First-principles data

rhombohedral SnPaN<sub>3</sub> (R3c, rhombohedral) by r2SCAN meta-GGA (remark: without LO-TO splitting) => maximum zone-center phonon frequency (no LO-TO splitting) 699 cm-1
GaB2P3 (P3m1) by PET-OMAD-S (machine-learned potential) (remark: without LO-TO splitting) => maximum zone-center phonon frequency (no LO-TO splitting) 746 cm-1
purple plague (Al<sub>2</sub>Au) (Fm-3m, cubic), under biaxial strain of +1.6% in the (110) plane by r2SCAN meta-GGA (remark: without LO-TO splitting) => maximum zone-center phonon frequency (no LO-TO splitting) 258 cm-1
tetragonal K<sub>2</sub>SeBr<sub>2</sub>Cl<sub>4</sub> (I4/m, tetragonal) by r²SCAN+rVV10 (remark: without LO-TO splitting) => maximum zone-center phonon frequency (no LO-TO splitting) 274 cm-1
ZrVO3(PO4) (P-1) by r2SCAN meta-GGA (remark: without LO-TO splitting) => maximum zone-center phonon frequency (no LO-TO splitting) 1185 cm-1
Li2CaGeO4 (I-42m) by DFT (PBEsol) (remark: without LO-TO splitting) => maximum zone-center phonon frequency (no LO-TO splitting) 702 cm-1
tetragonal Al<sub>2</sub>BP<sub>3</sub> (I-4m2, tetragonal), uniaxial strain ε = -1% along [100] by DFT (PBEsol) (remark: without LO-TO splitting) => maximum zone-center phonon frequency (no LO-TO splitting) 644 cm-1
CaAl2Si2-type Mg<sub>2</sub>BaAs<sub>2</sub> (P-3m1, trigonal) by DFT (PBEsol) (remark: without LO-TO splitting) => maximum zone-center phonon frequency (no LO-TO splitting) 266 cm-1
rhombohedral NaPCO (R3m, rhombohedral) by DFT (PBEsol) (remark: without LO-TO splitting) => maximum zone-center phonon frequency (no LO-TO splitting) 1824 cm-1
rhombohedral InLi<sub>3</sub>Te<sub>2</sub>I<sub>2</sub> (R-3m, rhombohedral) by r²SCAN+rVV10 (remark: without LO-TO splitting) => maximum zone-center phonon frequency (no LO-TO splitting) 308 cm-1
Ruddlesden-Popper Sr2TiO4 (I4/mmm), -3% biaxial strain in the (001) plane by DFT (PBEsol) (remark: without LO-TO splitting) => maximum zone-center phonon frequency (no LO-TO splitting) 646 cm-1 [measured: unstrained Sr2TiO4 (I4/mmm): highest zone-centre phonon = 578 cm⁻¹ (powder, Raman)]
demicheleite-(Br) (BiSBr) by r²SCAN+D4 (remark: without LO-TO splitting) => maximum zone-center phonon frequency (no LO-TO splitting) 298 cm-1 [measured: highest zone-centre phonon = 286.7 cm⁻¹ (Raman spectroscopy)]
PbLaLuS4 (Pnma) by r2SCAN meta-GGA (remark: without LO-TO splitting) => maximum zone-center phonon frequency (no LO-TO splitting) 307 cm-1
α-TeO2 (P41212) by HSE06 hybrid DFT (remark: without LO-TO splitting) => maximum zone-center phonon frequency (no LO-TO splitting) 813 cm-1 [measured: highest zone-centre phonon = 784 cm⁻¹ (alpha-TeO2 tetragonal, single crystal, polarized Raman)]
monoclinic TaAgOCl<sub>4</sub> (C2/m, monoclinic) by r²SCAN+rVV10 (remark: without LO-TO splitting) => maximum zone-center phonon frequency (no LO-TO splitting) 468 cm-1
ZrNBr (Pmmn) by r²SCAN+rVV10 (remark: without LO-TO splitting) => maximum zone-center phonon frequency (no LO-TO splitting) 656 cm-1
L12 Au<sub>3</sub>Li by PET-OMAD-S (machine-learned potential) (remark: without LO-TO splitting) => maximum zone-center phonon frequency (no LO-TO splitting) 288 cm-1
tetragonal NbTi<sub>2</sub>CN<sub>2</sub> (I4/mmm, tetragonal) by r2SCAN meta-GGA (remark: without LO-TO splitting) => maximum zone-center phonon frequency (no LO-TO splitting) 638 cm-1
rhombohedral TiNa<sub>2</sub>TeO<sub>6</sub> (R3, rhombohedral) by HSE06 hybrid DFT (remark: without LO-TO splitting) => maximum zone-center phonon frequency (no LO-TO splitting) 722 cm-1
cubic SnOS (P2<sub>1</sub>3, cubic) by PET-OMAD-S (machine-learned potential) (remark: without LO-TO splitting) => maximum zone-center phonon frequency (no LO-TO splitting) 521 cm-1
orthorhombic In<sub>2</sub>Ca<sub>3</sub>N<sub>4</sub> (Pnnm, orthorhombic) by r2SCAN meta-GGA (remark: without LO-TO splitting) => maximum zone-center phonon frequency (no LO-TO splitting) 554 cm-1
Cd2SeTe (P3m1), +1.5% biaxial strain in the (0001) plane by bond-order (force field) (remark: without LO-TO splitting) => maximum zone-center phonon frequency (no LO-TO splitting) 211 cm-1
HfPd2 (I4/mmm) by PET-OMAD-S (machine-learned potential) (remark: without LO-TO splitting) => maximum zone-center phonon frequency (no LO-TO splitting) 188 cm-1
rhombohedral Ca<sub>3</sub>RuC<sub>4</sub>N<sub>4</sub> (R3m, rhombohedral) by r²SCAN+rVV10 (remark: without LO-TO splitting) => maximum zone-center phonon frequency (no LO-TO splitting) 1878 cm-1